Calculated properties

potassium rhodium iridium antimonide (KRhIrSb2) [P4/nmm]
functional: DFT-r2SCAN
cell volume per atom: 25.3 Å³/atom

potassium silver chloride (K3AgCl4) [Pm-3m]
functional: PBE+D4
cell volume per atom: 28.6 Å³/atom

sodium lithium gallium iodide (Na2LiGa3I12) [P2_12_12_1]
functional: r²SCAN+rVV10
cell volume per atom: 38.4 Å³/atom

strontium rhodium silicide (SrRhSi) [P4/nmm]
functional: DFT-PBE
cell volume per atom: 24.6 Å³/atom

NaCl-type calcium sulfide, +1% uniaxial strain along [001]
functional: r²SCAN+rVV10
cell volume per atom: 23.1 Å³/atom
experimental value: unstrained CaS (Fm-3m): volume 23.03 Å³/atom (diffraction)

B2 OsAl
functional: DFT (LDA)
cell volume per atom: 13.1 Å³/atom

Cu [Fm-3m]
functional: DFT-PBE
cell volume per atom: 12.1 Å³/atom
experimental value: volume 11.81 Å³/atom (diffraction)

silica (SiO2) [Cmc2_1]
functional: DFT-r2SCAN
cell volume per atom: 17.1 Å³/atom
experimental value: volume 16.90 Å³/atom (150 K, diffraction)

GeSi3 [P3m1], +1.6% biaxial strain in the (0001) plane
functional: AM05
cell volume per atom: 21.3 Å³/atom

Li2CaMgP2O8 [P-3]
functional: SevenNet-0 (machine-learned potential)
cell volume per atom: 10.7 Å³/atom

Ni4Si8H [Amm2], no spin
functional: DFT-r2SCAN
cell volume per atom: 12.6 Å³/atom

Sr-Bi compound SrBi [Pm-3m]
functional: DFT (LDA)
cell volume per atom: 32.6 Å³/atom